First-principles data

[DFT-r2SCAN] LuAgPb (P-62m), (11-21) surface, ending in AgPb over Lu: workfunction = 4.01 eV
[DFT (LDA)] Nb₃S₂ (0 0 1) (I4/mmm): workfunction = 4.32 eV
[r2SCAN+rVV10] monoclinic vanadium(IV) telluride (1 0 -1), Te termination above V: workfunction = 5.24 eV [experimental value: VTe2 (P-3m1): work function = 4.7 eV (film, 1 layer, (001) face, 300 K, synchrotron photoemission)]
[DFT-r2SCAN] BaSrRhGe (11-20) (R3m), film thickness 4.3 Å: workfunction = 2.53 eV
[r2SCAN+D3(BJ)-ATM] Ti₂Rh (0 0 1) (Cmcm), film thickness 8.7 Å: workfunction = 4.39 eV
[DFT-r2SCAN] orthorhombic yttrium nickelate (0 0 1): workfunction = 5.54 eV
[DFT-r2SCAN] ordered Ta₀.₅Nb₀.₅Ni₄ (1 1 0) (P4/m), non-spin-polarized: workfunction = 4.47 eV
[DFT-r2SCAN] SrPt₂Al₂ (1 0 3) (I4/mmm): workfunction = 3.62 eV
[TASK] Pt₃Au (1 1 0) (Pmmm), film thickness 9.1 Å: workfunction = 5.38 eV
[r2SCAN+rVV10] Ta₂Be₃Zn (11-20) (P6₃/mmc): workfunction = 4.82 eV
[DFT-r2SCAN] CaPd₂Al₃ (0001) (P6/mmm), CaPd₆Al₃ termination above Ca₂Al₆: workfunction = 4.25 eV
[DFT-r2SCAN] Cu₃Au₂ (1 1 0) (I4/mmm): workfunction = 4.92 eV
[DFT-r2SCAN] Y₂Ru₂In (0 0 1) (Immm), Y termination above Ru₂In: workfunction = 2.49 eV
[DFT-r2SCAN] D03 Fe₃Ge (3 1 1): workfunction = 4.37 eV
[DFT-PBEsol] ZrNiGe (11-20) (P6₃mc), film thickness 8.1 Å: workfunction = 4.21 eV
[rev-vdW-DF2] W₂MoGe₂Si₄ (1 1 0) (I4mm), film thickness 4.6 Å: workfunction = 4.69 eV
[DFT-r2SCAN] copper (1 0 0): workfunction = 4.56 eV [experimental value: work function = 4.59 eV (fcc, single crystal, (100) face, photoemission)]
[DFT-r2SCAN] Y₂Pt₆Al (0 0 1) (C2/m), 3 Pt termination above Y: workfunction = 4.61 eV
[DFT-r2SCAN] NiPdSi₂ (1 1 0) (Pmc2₁), Si termination above Si and NiPd: workfunction = 4.78 eV
[DFT-r2SCAN] BaPt3Au2 (P6/mmm), (30-31) surface: workfunction = 4.09 eV
[DFT-r2SCAN] Ba8IrPtAu2 (P2/m), (10-1) surface, ending in 2 Ba over 2 Ba and IrPtAu2: workfunction = 2.46 eV
[DFT-r2SCAN] Hf3TiN4 (R-3m), (01-18) surface: workfunction = 2.23 eV
[DFT-r2SCAN] Nb₃Se₄ (21-30) (P6₃/m), Nb termination above Se, Se, Nb, Se, Nb, Nb, Se, Se, half a plane of Se and Se: workfunction = 3.81 eV
[DFT-r2SCAN] La₃Rh₂Ge₄ (2 0 -1) (C2/m): workfunction = 2.62 eV
[DFT-r2SCAN] KOsOCl₄, Cs-for-K substitution in a sheet, 1 out of 4: workfunction = 6.76 eV
[DFT-r2SCAN] La₂Ni₄SnSb₃ (1 1 2) (P-4m2), NiSb termination above La₂Ni₂SnSb: workfunction = 3.97 eV
[DFT-r2SCAN] TiP-type zirconium monoarsenide (10-12): workfunction = 3.32 eV
[DFT-HSE06] BaMgGa₃, slab cut parallel to the (100) plane, ca. 14 Å thick, outermost gallium exchanged for aluminum: workfunction = 3.49 eV
[r2SCAN+rVV10] SrAgBi (0 1 3) (Pnma): workfunction = 3.70 eV
[DFT-r2SCAN] Hf₂MnFe₃ (01-12) (R-3m), half a plane of MnFe termination above Hf: workfunction = 3.74 eV
[DFT-r2SCAN] TiMo₂ (11-20) (P-3m1): workfunction = 4.45 eV
[DFT-r2SCAN] CeCo₂Si₂ (1 0 3) (I4/mmm), Co termination above Si: workfunction = 3.80 eV